DFT results

orthorhombic Sc$_{4}$CoGe$_{8}$ in No. 25 by r2SCAN → shear modulus G 55 GPa, modulus of elasticity in tension 138 GPa
tetragonal SrRuSb in No. 129 by r2SCAN+rVV10 → shear modulus G 37 GPa, modulus of elasticity in tension 94 GPa
triclinic As$_{2}$S$_{11}$ in No. 1 by r2SCAN+D4 → shear modulus G 6 GPa, modulus of elasticity in tension 15 GPa
tetragonal CaPtGe$_{3}$ in No. 107 by r2SCAN → shear modulus G 28.3 GPa, modulus of elasticity in tension 77.0 GPa, Poisson's ratio ν 0.36, crystallographic density D$_{x}$ 7.60 g/cm^3, bulk modulus −V(∂P/∂V) 92.4 GPa, universal anisotropy index (5G_V/G$_{R}$ + K$_{V}$/K$_{R}$ − 6) 0.08
LuYSeS in R3m by PBEsol → shear modulus G 57 GPa, modulus of elasticity in tension 142 GPa
monoclinic Ga$_{2}$Te$_{5}$ in No. 9 by r2SCAN+rVV10 → shear modulus G 12.6 GPa, modulus of elasticity in tension 31.3 GPa, Poisson's ratio ν 0.24, crystallographic density D$_{x}$ 5.70 g/cm^3, bulk modulus −V(∂P/∂V) 18.7 GPa, universal anisotropy index (5G_V/G$_{R}$ + K$_{V}$/K$_{R}$ − 6) 1.1 [measured: Ga2Te5 (tetragonal, I4/m): density 5.85 g/cm³]
monoclinic Ag$_{2}$Au$_{6}$In in No. 12 by r2SCAN → shear modulus G 23.2 GPa, modulus of elasticity in tension 65.6 GPa, Poisson's ratio ν 0.42, crystallographic density D$_{x}$ 15.6 g/cm^3, bulk modulus −V(∂P/∂V) 129 GPa, universal anisotropy index (5G_V/G$_{R}$ + K$_{V}$/K$_{R}$ − 6) 0.98
triclinic CaVO$_{3}$ in No. 2 by r2SCAN+U → shear modulus G 58 GPa, modulus of elasticity in tension 153 GPa
orthorhombic Nd$_{2}$TiO$_{5}$ by r2SCAN → shear modulus G 60.1 GPa, modulus of elasticity in tension 157 GPa, Poisson's ratio ν 0.31, crystallographic density D$_{x}$ 5.83 g/cm^3, bulk modulus −V(∂P/∂V) 136 GPa, universal anisotropy index (5G_V/G$_{R}$ + K$_{V}$/K$_{R}$ − 6) 0.27
orthorhombic KCuCl$_{3}$ in No. 63 by r2SCAN+U → shear modulus G 9 GPa, modulus of elasticity in tension 25 GPa
rhombohedral Fe$_{2}$Co$_{2}$Ge in No. 166 by r2SCAN → shear modulus G 103 GPa, modulus of elasticity in tension 264 GPa
rhombohedral CrSiTe$_{3}$ in No. 148 by r2SCAN+rVV10 → shear modulus G 19.3 GPa, modulus of elasticity in tension 48.0 GPa, Poisson's ratio ν 0.24, crystallographic density D$_{x}$ 5.51 g/cm^3, bulk modulus −V(∂P/∂V) 24.6 GPa, universal anisotropy index (5G_V/G$_{R}$ + K$_{V}$/K$_{R}$ − 6) 3.9 [measured: density 5.621 g/cm³ (hexagonal, calculated from X-ray cell), bulk modulus 37 GPa]
Ga4BiAs3 in Amm2 by r2SCAN+rVV10 → shear modulus G 39.0 GPa, modulus of elasticity in tension 97.3 GPa, Poisson's ratio ν 0.25, crystallographic density D$_{x}$ 6.01 g/cm^3, bulk modulus −V(∂P/∂V) 63.8 GPa, universal anisotropy index (5G_V/G$_{R}$ + K$_{V}$/K$_{R}$ − 6) 0.43
orthorhombic VCrB$_{2}$ in No. 38 by r2SCAN → shear modulus G 237 GPa, modulus of elasticity in tension 564 GPa
monoclinic Na$_{5}$GeAs$_{3}$ in No. 14 by r2SCAN → shear modulus G 16.1 GPa, modulus of elasticity in tension 40.9 GPa, Poisson's ratio ν 0.27, crystallographic density D$_{x}$ 3.27 g/cm^3, bulk modulus −V(∂P/∂V) 29.0 GPa, universal anisotropy index (5G_V/G$_{R}$ + K$_{V}$/K$_{R}$ − 6) 0.28
orthorhombic CsInSb$_{3}$As in No. 62 by r2SCAN → shear modulus G 15 GPa, modulus of elasticity in tension 37 GPa
rhombohedral MnHfO$_{3}$ in No. 161 by r2SCAN+U → shear modulus G 83 GPa, modulus of elasticity in tension 217 GPa
CrZrSe4 in P2/m by r2SCAN+rVV10 → shear modulus G 19.9 GPa, modulus of elasticity in tension 51.3 GPa, Poisson's ratio ν 0.29, crystallographic density D$_{x}$ 5.58 g/cm^3, bulk modulus −V(∂P/∂V) 37.2 GPa, universal anisotropy index (5G_V/G$_{R}$ + K$_{V}$/K$_{R}$ − 6) 2.0
tetragonal Hf$_{2}$Zr$_{2}$O in No. 123 by LDA → shear modulus G 78 GPa, modulus of elasticity in tension 199 GPa
monoclinic La$_{4}$Bi$_{2}$N$_{2}$S in No. 12 by r2SCAN+rVV10 → shear modulus G 22.3 GPa, modulus of elasticity in tension 57.0 GPa, Poisson's ratio ν 0.28, crystallographic density D$_{x}$ 6.89 g/cm^3, bulk modulus −V(∂P/∂V) 38.5 GPa, universal anisotropy index (5G_V/G$_{R}$ + K$_{V}$/K$_{R}$ − 6) 2.6
Ca4CdTl3 in I4/mmm by r2SCAN → shear modulus G 23 GPa, modulus of elasticity in tension 57 GPa
Y5Sc4 in I4/mmm by r2SCAN → shear modulus G 24.4 GPa, modulus of elasticity in tension 61.6 GPa, Poisson's ratio ν 0.26, crystallographic density D$_{x}$ 3.88 g/cm^3, bulk modulus −V(∂P/∂V) 43.2 GPa, universal anisotropy index (5G_V/G$_{R}$ + K$_{V}$/K$_{R}$ − 6) 1.3
CoGaSn in F-43m by r2SCAN → shear modulus G 46 GPa, modulus of elasticity in tension 122 GPa
trigonal LaMgCuP$_{2}$ in No. 156 by r2SCAN → shear modulus G 46.3 GPa, modulus of elasticity in tension 117 GPa, Poisson's ratio ν 0.26, crystallographic density D$_{x}$ 4.65 g/cm^3, bulk modulus −V(∂P/∂V) 80.2 GPa, universal anisotropy index (5G_V/G$_{R}$ + K$_{V}$/K$_{R}$ − 6) 0.11
orthorhombic Ba$_{3}$B$_{2}$N$_{4}$ in No. 19 by r2SCAN+rVV10 → shear modulus G 23 GPa, modulus of elasticity in tension 63 GPa
orthorhombic LaMgSi$_{2}$ in No. 65 by r2SCAN → shear modulus G 57 GPa, modulus of elasticity in tension 137 GPa
orthorhombic Sc$_{5}$Ga$_{2}$As in No. 38 by r2SCAN → shear modulus G 63.9 GPa, modulus of elasticity in tension 153 GPa, Poisson's ratio ν 0.19, crystallographic density D$_{x}$ 4.46 g/cm^3, bulk modulus −V(∂P/∂V) 82.1 GPa, universal anisotropy index (5G_V/G$_{R}$ + K$_{V}$/K$_{R}$ − 6) 0.13
tetragonal Ti$_{2}$Pd$_{2}$AlSb in No. 122 by r2SCAN → shear modulus G 55.5 GPa, modulus of elasticity in tension 146 GPa, Poisson's ratio ν 0.32, crystallographic density D$_{x}$ 6.78 g/cm^3, bulk modulus −V(∂P/∂V) 131 GPa, universal anisotropy index (5G_V/G$_{R}$ + K$_{V}$/K$_{R}$ − 6) 0.30
tetragonal Y$_{2}$NiCuC in No. 123 by r2SCAN → shear modulus G 52.5 GPa, modulus of elasticity in tension 136 GPa, Poisson's ratio ν 0.29, crystallographic density D$_{x}$ 5.87 g/cm^3, bulk modulus −V(∂P/∂V) 108 GPa, universal anisotropy index (5G_V/G$_{R}$ + K$_{V}$/K$_{R}$ − 6) 1.2
tetragonal KMnSb in No. 129 by r2SCAN+rVV10 → shear modulus G 17.1 GPa, modulus of elasticity in tension 42.7 GPa, Poisson's ratio ν 0.25, crystallographic density D$_{x}$ 4.13 g/cm^3, bulk modulus −V(∂P/∂V) 28.1 GPa, universal anisotropy index (5G_V/G$_{R}$ + K$_{V}$/K$_{R}$ − 6) 0.78
tetragonal LaCo$_{2}$GeB in No. 107 by r2SCAN → shear modulus G 70.0 GPa, modulus of elasticity in tension 176 GPa, Poisson's ratio ν 0.26, crystallographic density D$_{x}$ 7.40 g/cm^3, bulk modulus −V(∂P/∂V) 118 GPa, universal anisotropy index (5G_V/G$_{R}$ + K$_{V}$/K$_{R}$ − 6) 0.48
tetragonal KNaGdNbO$_{5}$ in No. 129 by r2SCAN → shear modulus G 42 GPa, modulus of elasticity in tension 108 GPa